crystal & space group & case & method & energy of Mn²⁺'s emission [eV] \\
\hline
Ca1 Ga2 Ge1 O8 Pb1 Zn1 & Pc & - & a hybrid's calculation of manganese's light (HSE06 ΔSCF on r2SCAN+U's structure, scaled to measurement) & 2.16 \\
Cd4BeS5 & I-4 & - & a hybrid's calculation of manganese's light (HSE06 ΔSCF on r2SCAN+U's structure, scaled to measurement) & 2.132 \\
corundum-type Mg4Ta2O9 & P-3c1 & ion: Mn2+ & a hybrid's calculation of manganese's light (HSE06 ΔSCF on r2SCAN+U's structure, scaled to measurement) & 1.631 \\